r2SCAN+rVV10 shifted to the HSE06 gap run on FrK2Ag3As2 (R-3m) finished: refractive index in the long-wavelength limit = 2.80, high-frequency dielectric constant ε∞ = 7.84, n(589 nm) = 3.51, long-wavelength birefringence = 0.056, double refraction for 589 nm light = 0.263, direct-transition absorption onset at α = 1 × 10⁴ cm⁻¹ = 1.56 eV
r2SCAN+rVV10 shifted to the HSE06 gap run on monoclinic K₂Na₃InCl₆ (C2/m, monoclinic) finished: refractive index in the long-wavelength limit = 1.72, high-frequency dielectric constant ε∞ = 2.97, n(589 nm) = 1.77, long-wavelength birefringence = 0.011, double refraction for 589 nm light = 0.008, νd = 22
r2SCAN shifted to the HSE06 gap run on monoclinic YBiO₃ (C2/c, monoclinic) finished: refractive index in the long-wavelength limit = 2.10, high-frequency dielectric constant ε∞ = 4.40, n(589 nm) = 2.16, long-wavelength birefringence = 0.050, double refraction for 589 nm light = 0.060, νd = 25
r2SCAN+U shifted to the HSE06 gap run on trigonal LaCrIrO₆ (P3̄1c, trigonal) finished: refractive index in the long-wavelength limit = 2.75, high-frequency dielectric constant ε∞ = 7.55, n(589 nm) = 1.56, long-wavelength birefringence = 0.402, double refraction for 589 nm light = 0.961, direct-transition absorption onset at α = 1 × 10⁴ cm⁻¹ = 1.61 eV
r2SCAN shifted to the HSE06 gap + spin-orbit coupling run on monoclinic NaPbB₅O₉ (P2₁/c, monoclinic) finished: refractive index in the long-wavelength limit = 1.71, high-frequency dielectric constant ε∞ = 2.91, n(589 nm) = 1.73, long-wavelength birefringence = 0.044, double refraction for 589 nm light = 0.046, νd = 43
r2SCAN+U shifted to the HSE06 gap run on monoclinic Zn₂NiSbO₆ (P2₁/m, monoclinic) finished: refractive index in the long-wavelength limit = 2.51, high-frequency dielectric constant ε∞ = 6.31, n(589 nm) = 3.11, long-wavelength birefringence = 0.593, double refraction for 589 nm light = 1.665, direct-transition absorption onset at α = 1 × 10⁴ cm⁻¹ = 1.49 eV
r2SCAN shifted to the HSE06 gap run on tetragonal Cs₃CdH₅ (I4/mcm, tetragonal) finished: refractive index in the long-wavelength limit = 1.75, high-frequency dielectric constant ε∞ = 3.07, n(589 nm) = 1.80, long-wavelength birefringence = 0.019, double refraction for 589 nm light = 0.023, νd = 21
r2SCAN+U+rVV10 shifted to the HSE06 gap run on beta-TiBr3 (P63/mcm) finished: refractive index in the long-wavelength limit = 2.08, high-frequency dielectric constant ε∞ = 4.34, n(589 nm) = 2.19, long-wavelength birefringence = 0.171, double refraction for 589 nm light = 0.211, direct-transition absorption onset at α = 1 × 10⁴ cm⁻¹ = 2.50 eV
r2SCAN shifted to the HSE06 gap run on MgVAsO6 (P-31c) finished: refractive index in the long-wavelength limit = 2.29, high-frequency dielectric constant ε∞ = 5.25, n(589 nm) = 2.46, long-wavelength birefringence = 0.222, double refraction for 589 nm light = 0.254, νd = 8.7
r2SCAN+rVV10 shifted to the HSE06 gap run on LiI (P63/mmc) finished: refractive index in the long-wavelength limit = 2.03, high-frequency dielectric constant ε∞ = 4.13, n(589 nm) = 2.09, long-wavelength birefringence = 0.003, double refraction for 589 nm light = 0.003, νd = 24; vs measured: LiI (Fm-3m): refractive index = 1.955 (at 589.3 nm), electronic permittivity = 3.8
r2SCAN shifted to the HSE06 gap run on monoclinic strontium stannate (P2₁/m, monoclinic) finished: refractive index in the long-wavelength limit = 1.80, high-frequency dielectric constant ε∞ = 3.22, n(589 nm) = 1.83, long-wavelength birefringence = 0.128, double refraction for 589 nm light = 0.138, νd = 30
r2SCAN shifted to the HSE06 gap run on monoclinic CoGeSe (P2₁, monoclinic) finished: refractive index in the long-wavelength limit = 4.85, high-frequency dielectric constant ε∞ = 23.5, n(589 nm) = 4.86, long-wavelength birefringence = 0.140, double refraction for 589 nm light = 0.337, direct-transition absorption onset at α = 1 × 10⁴ cm⁻¹ = 0.87 eV
r2SCAN+U+rVV10 shifted to the HSE06 gap run on Co4(C2O4)(PO4)2·2H2O (P21/c) finished: refractive index in the long-wavelength limit = 1.72, high-frequency dielectric constant ε∞ = 2.94, n(589 nm) = 1.74, long-wavelength birefringence = 0.086, double refraction for 589 nm light = 0.093, νd = 46
r2SCAN shifted to the HSE06 gap run on triclinic MgV₂Te₂O₁₀ (P1̄, triclinic) finished: refractive index in the long-wavelength limit = 2.29, high-frequency dielectric constant ε∞ = 5.25, n(589 nm) = 2.41, long-wavelength birefringence = 0.238, double refraction for 589 nm light = 0.309, νd = 13
r2SCAN+rVV10 shifted to the HSE06 gap run on CrSe3 (P21/m) finished: refractive index in the long-wavelength limit = 3.40, high-frequency dielectric constant ε∞ = 11.5, n(589 nm) = 3.74, long-wavelength birefringence = 0.467, double refraction for 589 nm light = 0.663, direct-transition absorption onset at α = 1 × 10⁴ cm⁻¹ = 1.14 eV
r2SCAN+rVV10 shifted to the HSE06 gap run on Li2Ba2AsP (P-6m2) finished: refractive index in the long-wavelength limit = 2.76, high-frequency dielectric constant ε∞ = 7.61, n(589 nm) = 3.46, long-wavelength birefringence = 0.212, double refraction for 589 nm light = 0.037, direct-transition absorption onset at α = 1 × 10⁴ cm⁻¹ = 1.65 eV